Calculated properties

[r2SCAN] TiAgZn2 (space group Fm-3m), on the lattice of ZrAgZn2 (remark: without LO-TO splitting): highest zone-center phonon frequency = 201 cm-1
[r2SCAN] CoSn2 (space group I4/mcm) (remark: without LO-TO splitting): highest zone-center phonon frequency = 225 cm-1
[r²SCAN+rVV10] orthorhombic Hg2GeO4 (space group Fddd) (remark: without LO-TO splitting): highest zone-center phonon frequency = 780 cm-1
[r²SCAN+rVV10] monoclinic lithium tetrabromogallate (space group P21/c) (remark: without LO-TO splitting): highest zone-center phonon frequency = 311 cm-1
[r2SCAN] pyrochlore calcium pyrotantalate (remark: without LO-TO splitting): highest zone-center phonon frequency = 911 cm-1
[r2SCAN] hexagonal LaPdAs (space group P63/mmc) (remark: without LO-TO splitting): highest zone-center phonon frequency = 200 cm-1
[r2SCAN] rhombohedral ordered CdS0.25Se0.75 (space group R3m), biaxial ε∥ = +1%, (0001) plane (remark: without LO-TO splitting): highest zone-center phonon frequency = 271 cm-1
[r2SCAN] rhombohedral Ta2PtAl3 (space group R-3m) (remark: without LO-TO splitting): highest zone-center phonon frequency = 552 cm-1
[SevenNet-0 (machine-learned potential)] hexagonal TaNiGe (space group P-62m) (remark: without LO-TO splitting): highest zone-center phonon frequency = 246 cm-1
[HSE06] WPdNi2 (space group I-4m2) (remark: without LO-TO splitting): highest zone-center phonon frequency = 275 cm-1
[r2SCAN] CuRh4Ti5 (space group P4/mmm) (remark: without LO-TO splitting): highest zone-center phonon frequency = 272 cm-1
[LDA] 1T-niobium diselenide, at a pressure of 2 GPa (remark: without LO-TO splitting): highest zone-center phonon frequency = 318 cm-1
[PET-MAD-S 1.6 (machine-learned potential)] tetragonal Nb2Au3 (space group I4/mmm) (remark: without LO-TO splitting): highest zone-center phonon frequency = 192 cm-1
[PBEsol] rhombohedral InGa3Al4As8 (space group R3m) (remark: without LO-TO splitting): highest zone-center phonon frequency = 377 cm-1
[MACE-MPA-0 (machine-learned potential)] Sc2AlO (space group P63/mmc) (remark: without LO-TO splitting): highest zone-center phonon frequency = 353 cm-1
[r2SCAN] Sc3Ir2Ag (space group P4/mmm) (remark: without LO-TO splitting): highest zone-center phonon frequency = 322 cm-1
[GFN1-xTB (tight binding)] tetragonal PbSi5C6 (space group P-4m2) (remark: without LO-TO splitting): highest zone-center phonon frequency = 741 cm-1
[PBEsol] AuAg2Zn (space group I-4m2) (remark: without LO-TO splitting): highest zone-center phonon frequency = 176 cm-1
[PET-OMAD-S+D3(BJ) (machine-learned potential)] monoclinic C5FeO5 (space group C2/c) (remark: without LO-TO splitting): highest zone-center phonon frequency = 2095 cm-1; vs experiment: highest zone-centre phonon = 2116 cm⁻¹ (120 K, Raman spectroscopy)
[SevenNet-l3i5 (machine-learned potential)] cubic Rb2TaBr6 (space group Fm-3m) (remark: without LO-TO splitting): highest zone-center phonon frequency = 193 cm-1
[EAM (force field)] monoclinic CoPt2Ni (space group P2/m), biaxial ε∥ = -1.2%, (001) plane (remark: without LO-TO splitting): highest zone-center phonon frequency = 263 cm-1
[r²SCANh] ilmenite-type magnesium metagermanate (space group R-3) (remark: without LO-TO splitting): highest zone-center phonon frequency = 730 cm-1; vs experiment: highest zone-centre phonon = 719 cm⁻¹ (powder, 293 K, Raman spectroscopy)
[PBEsol] tetragonal Ga4BP5 (space group I-4) (remark: without LO-TO splitting): highest zone-center phonon frequency = 645 cm-1
[r2SCAN] orthorhombic Au4Al3 (space group Immm), cell parameters taken from Pd4Al3 (remark: without LO-TO splitting): highest zone-center phonon frequency = 375 cm-1